## BiCr3(BO3)4 (R32), (10-11) surface, ending in O over O and Cr, from the bulk band edges
HSE06 hybrid DFT results
surface electron affinity (EA): 2.9 eV

## CeAmV2O8 (#119)
r²SCAN+U results
magnetic moment at the Ce site: 0.85 μ_B
magnetic moment at the Am site: 5.52 μ_B

## Pr2B5 (#15)
r2SCAN meta-GGA results
elastic stiffness constant C44: 101 GPa
elastic stiffness constant C55: 95.5 GPa
elastic stiffness constant C66: 37.1 GPa
elastic stiffness constant C15: 57.5 GPa
elastic stiffness constant C25: -9.1 GPa
elastic stiffness constant C35: -26.6 GPa

## FeNbN (#129)
r2SCAN meta-GGA results
imaginary dielectric function ε_2 (interband only) at 0.5 eV: 32
imaginary dielectric function ε_2 (interband only) at 0.75 eV: 25
imaginary dielectric function ε_2 (interband only) at 1 eV: 19
imaginary dielectric function ε_2 (interband only) at 1.25 eV: 20
imaginary dielectric function ε_2 (interband only) at 1.5 eV: 25
imaginary dielectric function ε_2 (interband only) at 2 eV: 18

## ordered Mg0.25Cd0.25Zn0.5S (#111), (001)-plane biaxial strain: -2%
r2SCAN meta-GGA results
lowest zone-center optical phonon frequency (negative if imaginary): 68.83 cm⁻¹

## α-BaZrP2O8 (#12)
DD-r²SCANH results
theoretical maximum gap around the Fermi energy: 8.275 eV
theoretical occupied-unoccupied gap: 8.275 eV

## ordered AlAs0.8Sb0.2 (#82), uniaxially strained by +2.25% along [001], zero transverse strain
DFT (PBEsol) results
hole effective mass (harmonic mean over directions): 0.214 m₀
strain energy: 3.712 meV/atom
axial stress under uniaxial loading (tensile positive): 2.238 GPa

## Y6FeAl2 (P-62m)
r2SCAN meta-GGA results
magnetization: 0.060 T
spin polarization at the Fermi level: 26 %

## LiGa(100) (Fd-3m) on a BiCuS2(001) (Pnma) substrate
r²SCAN+rVV10 with HSE06 band edges results
remark: this method failed a lab check: a barrier's change between two metals on one substrate
Φ_Bn: 0.105 eV
Φ_Bp: 1.10 eV

## BN (F-43m), Hf migration by the interstitial mechanism, zinc-blende, charge +4
r2SCAN meta-GGA results
migration barrier in all three dimensions: 4.16 eV

## MgAl2Se4 (#82)
DFT (PBEsol) results
lowest zone-center optical phonon frequency (negative if imaginary): 78.81 cm⁻¹
average high-frequency dielectric constant: 5.703
lattice thermal conductivity at room temperature, averaged over x, y and z: 5.928 W m⁻¹ K⁻¹
κ_L perpendicular to c at room temperature: 5.328 W m⁻¹ K⁻¹
lattice thermal conductivity κ_L along c at room temperature: 7.126 W m⁻¹ K⁻¹
directionally averaged lattice thermal conductivity at room temperature without isotope scattering: 6.106 W m⁻¹ K⁻¹

## GeSi2 (#141), (001)-plane biaxial strain: +0.8%
GFN1-xTB (tight binding) results
theoretical E_g^dir: 0.147 eV

## Ca2Sb (#139), interstitial H atom, at the allowed chemical potentials that minimize its formation energy
r²SCAN+rVV10 with HSE06 band edges results
remark: further charges may be stable
defect formation energy with E_F halfway between the VBM and CBM: 0.20 eV

## Sc7Mg2 (P-31m)
r2SCAN meta-GGA results
Mg-site V_zz: -0.90 ×10²¹ V/m²
quadrupole asymmetry parameter for magnesium: 0.00
absolute value of the nuclear quadrupole coupling constant of magnesium: 4.31 MHz
highest ν_NQR(Mg): 1.29 MHz

## SrAg2GeS4 (#121)
HSE06+D3 results
theoretical lowest direct bandgap: 1.81 eV
theoretical band gap in the presence of spin-orbit coupling: 1.37 eV
density: 4.88 g/cm³
decomposition energy ΔE_d (compound minus competing phases): -31 meV/atom
expt.: band gap 1.73 eV (tetragonal Ag2BaGeS4 type, powder, diffuse reflectance), density 4.688 g/cm³ (tetragonal, calculated from X-ray cell)

## SO3 (#14), holes in the valence band
PBEsol on HSE06 bands results
remark: At their thermal speed the carriers would travel less than 0.5 nm between collisions, so transport in bands, which the calculation assumes, doesn't hold
ħω_max: 188 meV

## Au3Ga2Te4 (#15)
r²SCAN+rVV10 results
theoretical VBM–CBM gap: 0.0 eV

## NaKAuAs (#40)
PET-MAD-S 1.6 (machine-learned potential) results
remark: without LO-TO splitting
ω_max(Γ): 215 cm⁻¹

## Ca8Si11 (#44)
r2SCAN meta-GGA results
Si 3p electron count per atom (filled states): 3.4
Si 3p-band center vs. E_F (occupied states): -3.18 eV

## HgBeS2 (#122), N-for-S substitution, at the allowed chemical potentials that minimize its formation energy
r²SCAN with HSE06 band edges results
ΔE_f(q = +1) with the Fermi energy at the VBM: 2.77 eV
ΔE_f(q = -1) with the Fermi energy at the VBM: 3.98 eV

## ZrTiZnGa (I-4m2), (100) surface, 4.1 Å film
HSE06 hybrid DFT results
work function φ: 3.7 eV

## RhVO4 (#65)
r2SCAN meta-GGA results
magnetization: 0.039 T
spin polarization at the Fermi level: 55 %

## poitevinite (CuSO4·H2O), at a temperature of 300 K
r2SCAN meta-GGA results
cubic force at classical thermal amplitudes (% of harmonic): 16

## ScTaO4 (#14)
r2SCAN meta-GGA results
high-frequency relative permittivity: 4.85
ε_ion: 59.5
refractive index n: 2.20
optical birefringence: 0.123
below-gap reflectance: 0.141
electronic polarizability α_e: 9.56 Å³ per formula unit

## BeZn3SeTe3 (Amm2)
r2SCAN meta-GGA results
lowest zone-center optical phonon frequency (negative if imaginary): 48.56 cm⁻¹
lattice thermal conductivity at room temperature, averaged over x, y and z: 13.64 W m⁻¹ K⁻¹
directionally averaged lattice thermal conductivity at room temperature without isotope scattering: 14.41 W m⁻¹ K⁻¹

## BaLaOF3 (#129)
r²SCAN, at 300 K with vibrations results
phonon-corrected volume V at room temperature from the r2SCAN meta-GGA: 18.05 Å^3/atom

## Rb4Mg3H10 (#64), H self-interstitial, Δμ from equilibrium with the host's decomposition products
r²SCAN with HSE06 band edges results
defect formation energy with E_F halfway between the VBM and CBM: 1.37 eV

## Heusler Rh2MnGe (110) surface (#225)
r2SCAN meta-GGA results
work function φ: 4.7 eV

## RbPF6 (#166)
r2SCAN meta-GGA results
ΔH_f: -3.0 eV per atom

## ordered RuNiGe0.5Si0.5 (#99)
MACE-MPA-0 (machine-learned potential) results
elastic modulus C44: 75.00 GPa
polycrystalline Poisson's ratio ν (Hill average): 0.380

## CaHfO3 (R-3)
r2SCAN meta-GGA results
bulk modulus: 142 GPa

## ordered TiZn0.5Cd0.5Mg2 (#123), 2:2 superlattice
r2SCAN meta-GGA results
density of states N(E) averaged over approximately E_F ± 0.4 eV: 0.793 states/eV per atom